First-principles data

Q: What does r2SCAN give for cubic In₂Ni (space group Fm3̄m, No. 225)?
A: The temperature coefficient of resistivity at 300 K is 0.35 % per K, the electrical resistivity at 77 K is 0.86 micro-ohm cm, the ρ_wire (8 nm, 300 K, best of three axes) is 15 micro-ohm cm, the current-weighted MFP at 300 K is 18 nm, the Drude scattering time τ at 300 K is 17 fs and the electronic heat conductivity λe at 300 K by the Wiedemann–Franz–Lorenz law is 150 W m-1 K-1.

Task: estimate the r²SCAN+rVV10 result for monoclinic Bi₆SnLa₂ (space group C2/m, No. 12).
Answer: optical dielectric constant (real part, 633 nm) -7.9 and absorptive part ε2 of the complex permittivity for 633 nm light 26

Q: What does r²SCAN+rVV10 give for triclinic HgCu₂O₄ (space group P1̄, No. 2)?
A: The E_form is -0.52 eV atom⁻¹.

Q: What does PBEsol with spin–orbit coupling give for rhombohedral Zr₂NaAsTe₂ (space group R3̄m, No. 166)?
A: The total e–ph coupling constant is 0.45, the proportion of the total e-ph coupling strength λ carried by the three lowest-lying branches is 38 %, the superconducting critical temperature Tc is 0.51 K, the Tc^aniso is 0.61 K, the critical temperature Tc estimated with McMillan's equation is 0.59 K and the Allen–Dynes Tc is 0.60 K.

Q: What does HSE06+D3 give for orthorhombic Lu₇CsS₁₁ (space group Cmce, No. 64)?
A: The calculated minimum direct band gap is 2.82 eV.

Task: estimate the r2SCAN result for perovskite BiSrO₃.
Answer: bulk elastic modulus 122 GPa

Q: What does r2SCAN give for monoclinic Ir₂Mg₂Ge₃ (space group C2/m, No. 12)?
A: The ⟨ε2^inter⟩ (800–2500 nm) is 24.

Q: What does r2SCAN give for monoclinic HfMn₂Na₃S₆ (space group C2/m, No. 12)?
A: The Mn–S nearest-neighbor distance is 2.47 Å, the Hf–S nearest-neighbor distance is 2.53 Å and the Na–S nearest-neighbor distance is 2.82 Å.

Q: What does r²SCAN+U+rVV10 give for Rb3TlMn2Br8 (space group P-3m1)?
A: The energy above hull (E_hull) is 96 meV/atom, the theoretical density is 3.79 g/cm3 and the ΔHf (incl. SOC) is -1.444 eV atom⁻¹.

Q: What does SevenNet-0 (machine-learned potential) give for Mg2HgZn5Se8 (space group P3m1) (+3% uniaxial strain along [11-20])?
A: The lowest zone-center optical phonon frequency (negative if imaginary) is 15.83 cm⁻¹.

Q: What does r²SCAN+rVV10 give for trigonal Ta₃SI₇ (space group P3m1, No. 156)?
A: The E_form is -0.66 eV atom⁻¹.

Q: What does r²SCAN+rVV10 give for monoclinic PaCr₂Na₃Te₆ (space group C2/m, No. 12)?
A: The Cr atomic magnetic moment μ(Cr) is 3.63 Bohr magnetons and the Pa atomic magnetic moment μ(Pa) is 0.84 Bohr magnetons.

Q: What does r2SCAN give for tetragonal PdNb₂ (space group I4/mcm, No. 140) ((001)-plane biaxial strain: -0.8%)?
A: The lattice strain perpendicular to the (001) planes is 0.599 %.

Measurements on ZnHoCsTe3 (Cmcm) find a volume of 35.31 Å³/atom (153 K, diffraction).
Task: estimate the revTPSS result for orthorhombic ZnHoCsTe₃ (space group Cmcm, No. 63).
Answer: volume per atom 36.1 Å3/atom

Task: estimate the r²SCAN with HSE06 band edges result for Ho on Hf's site in monoclinic HfO2 (space group P21/c).
Answer: zero-phonon energy for electron capture at a centre of charge 0 4.93 eV, E_rel (e⁻ capture at q = 0) 1.06 eV, mean phonon energy of the q → q − 1 electron-capture transition with q = 0 48 meV, lower limit on the Huang–Rhys factor for electron capture by a center of charge 0 21.9, classical CC-diagram barrier to nonradiative electron trapping by a defect of charge 0 3.55 eV and PL peak position for radiative electron capture by the 0 charge state 3.87 eV

Task: estimate the r²SCAN and r²SCAN+rVV10 result for orthorhombic C₂H₆KN₄O₄P (space group Fdd2, No. 43).
Answer: low-frequency dielectric constant 5.2

Q: What does r²SCAN with spin–orbit coupling give for C15H16FeO2 (space group P21)?
A: The VB spin splitting is 7 meV, the conduction-band spin splitting is 17 meV and the conduction band spin splitting parameter αc is 0.09 eV Å.

Q: What does r²SCAN+rVV10 with HSE06 band edges give for a Zr_Tb center in monoclinic DyTb₂Cs₃S₆ (space group C2/m, No. 12) (remark: further charges may be stable)?
A: The ZPL (h⁺ capture at q = 0) is 2.50 eV, the relaxation energy for hole capture in charge state 0 is 0.37 eV, the mean phonon energy ħω for hole capture at q = 0 is 33 meV, the lower limit of the Huang-Rhys parameter for hole capture at q = 0 is 11.3, the classical hole capture barrier from the configuration coordinate diagram (initial charge 0) is 3.04 eV and the free-to-bound emission peak (radiative hole capture, initial q = 0) is 2.13 eV.

Task: estimate the r2SCAN result for orthorhombic NiVB₃ (space group Cmcm, No. 63).
Answer: PDOS(EF) of vanadium 3d orbitals per eV per atom of V 0.83, PDOS(EF) of nickel 3d orbitals per eV per atom of Ni 0.64 and PDOS(EF) of boron 2p orbitals per eV per atom of B 0.10

Q: What does r2SCAN give for hexagonal GaCu₄Ca (space group P6̄m2, No. 187)?
A: The interband contribution to ε2 at 0.5 eV is 15, the interband contribution to ε2 at 0.75 eV is 44, the interband contribution to ε2 at 1 eV is 46, the interband contribution to ε2 at 1.25 eV is 26, the interband contribution to ε2 at 1.5 eV is 14 and the interband contribution to ε2 at 2 eV is 6.7.

Q: What does r2SCAN give for monoclinic MgBiS₂Br (space group C2/m, No. 12)?
A: The conduction-band density-of-states effective mass is 0.81 m₀, the effective conduction band density of states (300 K) is 1.8e+19 per cm³, the energy of the next conduction band above the lowest one is 0.45 eV, the hole effective mass is 1.7 m₀, the DOS effective mass m*_DOS (holes) is 2.4 m₀ and the valence band effective density of states Nv at 300 K is 9.6e+19 per cm³.

Task: estimate the PBEsol result for Ti2RuAl (space group Pmma).
Answer: bulk elastic modulus 167 GPa

Q: What does r2SCAN give for Fe2Rh5Cu (space group I4/mmm)?
A: The volume magnetization μ0M is 1.02 T and the electron spin polarisation at εF is -7 %.

Q: What does GFN1-xTB (tight binding) give for hexagonal Zr₂S (space group P6₃/mmc, No. 194)?
A: The lowest zone-center optical phonon frequency (negative if imaginary) is 40.76 cm⁻¹.

Q: What does r²SCAN+rVV10 give for the 121Sb nuclear gamma resonance (NGR) spectrum of hexagonal Sr₅Sb₃Br (space group P6₃/mcm, No. 193)?
A: The δIS (Sb, rel. to InSb) is 1.39 mm/s, the eQV_zz(Sb) is 3.56 mm/s, the EFG tensor eigenvalue Vzz for Sb is -8.13 ×10²¹ V/m² and the antimony electric field gradient (EFG) asymmetry parameter is 0.07.

Task: estimate the r2SCAN result for ErIrSi (space group Pnma).
Answer: interband contribution to ε2 at 3 eV 12 and interband contribution to ε2 at 5 eV 9.2

Q: What does HSE06 give for Se substituting for As in Ga6N2P3As (space group P3m1) (1 in 4) (remark: doubtful)?
A: The total spin magnetic moment of the cell is 0.000 Bohr magnetons and the largest on-site spin moment is 0.000 Bohr magnetons.

Task: estimate the r²SCAN with hybrid band edges result for the interface between amorphous Y₀.₇Ta₀.₃O₁.₅₄N₀.₁₇ and GaN (remark: a learned potential made the glass).
Answer: valence-band edge of the semiconductor above that of the insulator 0.73 eV

In the lab, unstrained Cs3Bi2Br9 (P-3m1) shows an optical gap of 2.66 eV (powder, diffuse reflectance).
Q: What does DD-r²SCANH give for trigonal cesium bismuth bromide (+3% (0001) biaxial strain, out-of-plane dimension fixed)?
A: The calculated lowest direct bandgap is 4.512 eV.

Q: What does r2SCAN give for a V_O⁰ center (3-fold site) in monoclinic Cu₃TiO₄ (space group P2/m, No. 10) (32-atom simulation cell)?
A: The mean outward NN displacement Δr around the defect is 0.078 Å and the greatest distance moved by any host atom is 0.609 Å.

Q: What does r²SCAN shifted to the HSE06 gap give for monoclinic PuCu₂Ba₃O₉ (space group C2/m, No. 12)?
A: The refractive index at 589 nm in a direction 6° from the a axis is 3.09, the principal refractive index at 589 nm (axis nearly normal to the ab plane) is 3.59 and the nb(589 nm) is 4.57.

Q: What does r²SCAN+rVV10 with HSE06 band edges give for a F_S center in trigonal ScAgP₂S₆ (space group P3̄1c, No. 163) (in the growth environment that most promotes this defect)?
A: The midgap formation energy is 1.46 eV.